DFT results

Q: What does r²SCAN give for BaCu3NbO5 [P-1]?
A: The calculated density is 5.86 g/cm³, the energy relative to the most stable decomposition products is 40 meV/atom and the cohesive energy is 5.38 eV per atom.

Q: What does r²SCAN give for Mg2CdAs2 [I41/acd]?
A: The calculated density is 4.24 g/cm³, the energy relative to the most stable decomposition products is 15 meV/atom and the cohesive energy is 2.62 eV per atom.

Q: What does r²SCAN give for cubic Li3SeH [Pm-3m] (remark: doubtful)?
A: The calculated density is 2.778 g/cm³, the avg. NN distance r_NN is 2.122 Å, the lattice parameter a is 3.920 Å and the average of the 2 shortest interatomic distances from the Li site is 1.960 Å.
In experiments on it, a = 3.974 Å (cubic antiperovskite, 300 K, powder XRD).

Q: What does r²SCAN give for tetragonal MnAlSi [I4mm]?
A: The calculated density is 5.13 g/cm³, the energy relative to the most stable decomposition products is 30 meV/atom and the cohesive energy is 4.12 eV per atom.